First-principles data

Task: estimate the HSE06 with spin–orbit coupling result for the Ge0.5Si0.5/Si interface, (001) orientation, at the in-plane lattice constant of Si0.25Ge0.75.
Answer: electron barrier from Ge0.5Si0.5 into Si -0.438 eV, hole barrier from Ge0.5Si0.5 into Si 0.240 eV, calculated bandgap of Ge0.5Si0.5 0.826 eV and calculated bandgap of Si 0.627 eV
As measured, the interface of Si with Si0.5Ge0.5 has a conduction band offset of 60 meV (in size, film, 298 K, superlattice layers thicker than critical thickness, approximate, I-V transport) and a valence band offset of 360 meV (Si0.5Ge0.5's edge is the higher, film, strained, on unstrained Si (y = 0), error 60 meV, in situ x-ray photoemission).

Task: estimate the DFT-HSE06 result for TiAu4 (I4/m).
Answer: calculated bandgap 0.00 eV

Task: estimate the r2SCAN+rVV10 result for a film of Li2O (111) on cubic CdSe (111)A.
Answer: work of interfacial separation 0.506 J m⁻², d_min (film–substrate) 2.41 Å and interface dipole (ID) -1.67 eV

Task: estimate the r2SCAN+rVV10 result for GaSiS3 (P-31m) (calculated at 600 K).
Answer: median phonon group velocity (heat-carrying modes, κ_max direction) 3.1 km s⁻¹ and median phonon lifetime (heat-carrying modes, κ_max direction) 4.8 ps

Q: What does DFT-r2SCAN give for Pd6Ag5Bi (Cmmm)?
A: The V/N is 16.6 Å³ per atom.

Q: What does HSEsol give for FeSi2 (Fm-3m) (-0.5% biaxial strain in the (111) plane) (remark: without LO-TO splitting)?
A: The highest-frequency Γ mode without LO–TO splitting is 343 1/cm.

Q: What does DFT-r2SCAN give for LaScNi2Ga2 (P-3m1)?
A: The interband ε2 at 0.5 eV is 82, the interband ε2 at 0.75 eV is 41, the interband ε2 at 1 eV is 32, the interband ε2 at 1.25 eV is 22, the interband ε2 at 1.5 eV is 23 and the interband ε2 at 2 eV is 12.

Q: What does DFT-r2SCAN give for LuN (Fm-3m) (calculated at 600 K)?
A: The median mean free path of heat-carrying phonons is 17 nm, the median vg of heat-carrying phonons is 2.9 km s⁻¹ and the median phonon scattering time for heat-carrying modes is 7.1 ps.

Q: What does DFT-r2SCAN give for LaCr2P2 (I4/mmm)?
A: The bulk modulus B is 84 GPa.

Task: estimate the DFT-PBEsol result for SrF2 (P-62m).
Answer: calculated lowest direct bandgap 6.821 eV

Q: What does DFT-r2SCAN give for the (0 1 0) facet of Dy2Ni2Cd3 (Cmmm) (NSP calculation)?
A: The surface energy is 0.89 J m⁻².

Q: What does r2SCAN+rVV10 give for MgGeS3 (C2/m)?
A: The Ge 4s PDOS per atom integrated over occupied states is 1.2, the barycentre of the filled part of the Ge 4s band referenced to the valence band edge Ev is -9.91 eV, the Ge 4p PDOS per atom integrated over occupied states is 2.2, the S 3p PDOS per atom integrated over occupied states is 4.8 and the barycentre of the filled part of the S 3p band referenced to the valence band edge Ev is -2.14 eV.

Task: estimate the DFT-r2SCAN result for NaCaF3 (Pnma).
Answer: Vzz at the Na nucleus -1.09 ×10²¹ V/m², ηQ(Na) 0.09, abs(CQ) for Na 2.73 MHz, highest Na NQR frequency 1.37 MHz, Vzz at the Ca nucleus 1.71 ×10²¹ V/m² and ηQ(Ca) 0.20

Q: What does DFT-r2SCAN give for Mg4Pd2Au3 (C2/m)?
A: The elastic constant C44 is 60.4 GPa, the elastic constant C55 is 34.4 GPa, the elastic constant C66 is 62.2 GPa, the elastic constant C15 is 21.8 GPa, the elastic constant C25 is -5.8 GPa and the elastic constant C35 is -8.5 GPa.

Task: estimate the DFT-r2SCAN result for Hf2Rh3Al9 (C2/c).
Answer: calculated energy gap including spin-orbit interaction 0.00 eV

Task: estimate the PBE0 result for an aluminum-on-scandium substitution adjacent to a nitrogen-on-oxygen substitution in cubic Sc2O3.
Answer: pair binding energy ((Al_Sc-N_O)[4+] from Al_Sc[0] + N_O[4+], isolated defects minus complex) 0.87 eV, pair binding energy ((Al_Sc-N_O)[2+] from Al_Sc[0] + N_O[2+], isolated defects minus complex) 0.65 eV, pair binding energy ((Al_Sc-N_O)[0] from Al_Sc[0] + N_O[0], isolated defects minus complex) 0.14 eV and pair binding energy ((Al_Sc-N_O)[-] from Al_Sc[0] + N_O[-], isolated defects minus complex) -0.11 eV

Q: What does DFT-HSE06 give for AgCd2AlSe4 (I-42m)?
A: The K_HSE06 is 52 GPa, the shear modulus (HSE06) is 18 GPa and the HSE06 Young's modulus is 48 GPa.

Task: estimate the DFT-r2SCAN result for Ca2Pd4CuSb3 (P-4m2).
Answer: Ca-3d N(EF) per eV per Ca atom 0.32, Pd-4d N(EF) per eV per Pd atom 0.32, Cu-3d N(EF) per eV per Cu atom 0.12, Sb-5s N(EF) per eV per Sb atom 0.037 and Sb-5p N(EF) per eV per Sb atom 0.57

Q: What does PET-OMAD-S+D3(BJ) (machine-learned potential) give for Ga5Al2As5Sb2 (R3m) (ε_[0001] = +3%, uniaxial)?
A: The strain-induced change in total energy is 7.306 meV atom⁻¹ and the uniaxial tensile stress (negative in compression) is 3.271 GPa.

Q: What does DFT-r2SCAN give for a self-trapped hole polaron in YAl7N8 (Cm)?
A: The polaron stabilization energy is 0.49 eV, the trap level above the valence band edge is 1.22 eV and the lattice distortion energy is 0.73 eV.

Task: estimate the DFT-r2SCAN result for a neutral arsenic vacancy defect in ZnGeAs2 (P-4m2) (arsenic chemical potential at its upper limit).
Answer: formation energy before relaxation 2.56 eV

Task: estimate the r2SCAN+rVV10 result for a film of Ca4Sb2O (001) on CaBr2 (010).
Answer: work of interfacial separation 0.25 J m⁻², d_min (film–substrate) 3.12 Å and interface dipole (ID) -0.47 eV

Q: What does DFT-r2SCAN give for LaZr5 (P-6m2)?
A: The shortest Zr–Zr distance is 3.14 Å and the shortest La–La distance is 3.29 Å.

Q: What does r2SCAN+rVV10 with HSE06 band edges give for a sulfur-on-bromine substitution in PrOBr (P4/nmm)?
A: The zero-phonon line for electron capture in charge state 0 is 3.67 eV, the Franck-Condon shift dFC for capture of an electron by a center of charge 0 is 0.82 eV, the mean phonon energy ħω for electron capture at q = 0 is 36 meV and the PL peak position for radiative electron capture by the 0 charge state is 2.84 eV.

Q: What does r2SCAN+rVV10 give for LaScSnO5 (P21/c)?
A: The V/N is 12.9 Å³ per atom.

Task: estimate the DFT-r2SCAN result for GdCuAl3 (I4mm).
Answer: Gd 5d PDOS per atom integrated over occupied states 2.4, EF-referenced center of mass of the occupied Gd 5d partial DOS -2.17 eV, Gd 4f PDOS per atom integrated over occupied states 7.0, EF-referenced center of mass of the occupied Gd 4f partial DOS -5.34 eV, Cu 3d PDOS per atom integrated over occupied states 9.7 and EF-referenced center of mass of the occupied Cu 3d partial DOS -3.86 eV

Q: What does DD-RSH-CAM give for N on O's site in Ba2YTaO6 (Fm-3m) (remark: The perfect crystal gains by a distortion that a defect or a carrier set off in another calculation, so it is probably unstable at 0 K, and these numbers are for the undistorted form)?
A: The trap level Et − Ev (3+/2+) is 1.58 eV, the trap depth Ec − Et (3+/2+) is 4.64 eV, the trap level Et − Ev (0/-) is 2.80 eV and the trap depth Ec − Et (0/-) is 3.42 eV.

Q: What does DFT-HSE06 give for Ta5Cr (C2/m)?
A: The mean density of states in a window of roughly ±0.2 eV centred on EF is 0.844 states/eV per atom, the G_VRH is 47.17 GPa, the E_VRH is 131.4 GPa, the Poisson's ratio from the Hill-averaged bulk and shear moduli is 0.393, the longitudinal sound velocity vl (polycrystalline) is 4.159 km s⁻¹ and the speed of sound (shear waves, polycrystal) is 1.744 km s⁻¹.

Task: estimate the r2SCAN+rVV10 with HSE06 band edges result for the Sc3InN (110)/La2Hf2O7 (110) interface (remark: this method failed a lab check: a barrier's change between two metals on one substrate).
Answer: electron Schottky barrier 1.17 eV and hole Schottky barrier 4.74 eV

Task: estimate the rVV10 result for MgSiO3 (P21/m) (remark: without LO-TO splitting).
Answer: highest-frequency Γ mode without LO–TO splitting 988 1/cm
In the lab, MgSiO3 (R-3) shows a highest zone-centre phonon of 802 cm⁻¹ (powder, 293 K, Raman spectroscopy).

Q: What does DFT-r2SCAN give for YFe2In (Pmma)?
A: The Vzz at the Y nucleus is 3.56 ×10²¹ V/m², the ηQ(Y) is 0.92, the Vzz at the In nucleus is 5.00 ×10²¹ V/m², the ηQ(In) is 0.04, the abs(CQ) for In is 93.4 MHz and the highest In NQR frequency is 15.6 MHz.

Task: estimate the a dielectric-dependent hybrid with spin–orbit coupling result for the KNbO3/Pb0.5Ba0.5SnO3 interface, (001) orientation, at the in-plane lattice constant of LaScO3.
Answer: hole barrier from KNbO3 into Pb0.5Ba0.5SnO3 0.172 eV, calculated bandgap of KNbO3 2.785 eV and calculated bandgap of Pb0.5Ba0.5SnO3 3.105 eV